Simulation summary

1. In2S3 [I41/amd], self-trapped electron: r2SCAN (remark: no self-trapped carrier was found) trapping energy 0.00 eV
2. AlNbO₄ (aluminum niobate) [C2/m, no. 12], electrons as charge carriers: HSE06 + spin-orbit coupling highest power factor over relaxation time (300 K) 8.0 ×10¹⁰ W/(m K² s), highest power factor over relaxation time (600 K) 18 ×10¹⁰ W/(m K² s), highest power factor over relaxation time (900 K) 25 ×10¹⁰ W/(m K² s)
3. BaRh2(P2O7)2 [P-1], (01-1) surface, ending in O (out of RhO) over Rh (out of RhO) and O: r2SCAN outer atoms move out from slab middle (O) -0.14 Å
4. Mg₂Ta₂Mo₃N₈ (magnesium tantalum molybdenum nitride) [Cmcm, no. 63]: r2SCAN bulk modulus 279 GPa
5. C₁₂F₁₀ (decafluorobiphenyl) [Fdd2, no. 43]: r²SCAN+rVV10 shear modulus 6 GPa, Young's modulus 16 GPa
6. amorphous B0.9Al0.1O1.5 on Ge: dielectric-dependent PBE0 (remark: a learned potential made the glass; this method failed its lab check) calculated insulator gap 10.032 eV
7. La4B4Br5 [C2/m]: r²SCAN+rVV10 formation energy -1.5 eV/atom
8. Cr2CoIr5 [Amm2]: r2SCAN elastic constant (C44) 171 GPa, elastic constant (C55) 110 GPa, elastic constant (C66) 131 GPa
9. cristobalite-like GeSe2 [I-42d], As on Ge's site, in the growth that favours it most: r²SCAN+rVV10 with HSE06 band edges formation energy with Fermi level at valence band top (charge +1) -0.07 eV, formation energy with Fermi level at valence band top (charge 0) 0.94 eV, formation energy with Fermi level at valence band top (charge -1) 2.06 eV
10. BaIr₄Sn₂Sb₁₀ (barium iridium tin antimonide) [C2/m, no. 12]: HSE06 calculated band gap 0.2 eV
11. LaNi₄In₆ intermetallic [I4̄2m, no. 121]: r2SCAN interband ε2 (3 eV) 17, interband ε2 (5 eV) 7.6
12. B2 Ba1 Ge1 Se6 [P1, no. 1]: r2SCAN elastic constant (C45) 4.6 GPa, elastic constant (C46) 5.6 GPa, elastic constant (C56) 0.9 GPa
13. P4/nmm CaHI(001) on Fm3̄m NaBr(100): r²SCAN+rVV10 with HSE06 band edges valence offset (film less substrate) 0.0734 eV, conduction offset (film less substrate) -1.35 eV
14. Bi2 Ge1 S5 [P2₁/c, no. 14]: r²SCAN+rVV10 density 5.77 g/cm³, energy above competing phases 20 meV/atom, cohesive energy 3.48 eV/atom
15. BaZrAs [P4/nmm]: r²SCAN+rVV10 bulk modulus 27 GPa
16. RbK₂F₃ (rubidium potassium fluoride) [Immm, no. 71]: LDA formation energy -3.0 eV/atom
17. Sr₂Pt₄Al₃Ge (strontium platinum aluminum germanide) [P4̄m2, no. 115]: r2SCAN field gradient Vzz (Sr) 1.71 ×10²¹ V/m², field gradient's asymmetry (Sr) 0.61, quadrupole coupling size (Sr) 12.6 MHz, highest NQR line (Sr) 2.03 MHz, field gradient Vzz (Ge) -2.46 ×10²¹ V/m², field gradient's asymmetry (Ge) 0.00
18. Pnma ZrGe(010)/P3̄1m SrSb₂O₆(101̄1): r²SCAN+rVV10 (remark: this method failed a lab check: work of separation) work of separation 2.46 J/m²
19. K₂Ta₁₅O₃₂ (potassium tantalum oxide) [R3̄, no. 148]: r2SCAN largest atomic moment 0.06 μB, magnetisation 0.02 T, size of the spin polarisation at Fermi level 99 %, lead of parallel spins over the best other order 9 meV per magnetic atom
20. chalcopyrite silver gallium selenide: r2SCAN volume 25 Å³/atom [experiment: volume 24.42 Å³/atom (diffraction)]
21. AgAuBr3 [P-1]: r²SCAN+rVV10 resistivity times mean free path along worst axis 768 ×10⁻¹⁶ Ω m²
22. Ag1 Ba1 Sb1 Se3 [P2₁/m, no. 11], (010) facet, 4.2 Å film: optB88-vdW (remark: doubtful: it includes the strain energy of another functional's geometry) surface energy 0.5 J/m2
23. K3In2GaO6 [C2/m]: r2SCAN (remark: doubtful) hole mass (harmonic mean over directions) 1.767 m_e
24. La₃RuTe₂ (lanthanum ruthenium telluride) [I4/mmm, no. 139], 99Ru Mössbauer spectrum: r²SCAN+rVV10 isomer shift against Ru metal (Ru) 0.27 mm/s, quadrupole coupling (Ru) 1.27 mm/s, field gradient Vzz (Ru) 16.4 ×10²¹ V/m², field gradient's asymmetry (Ru) 0.00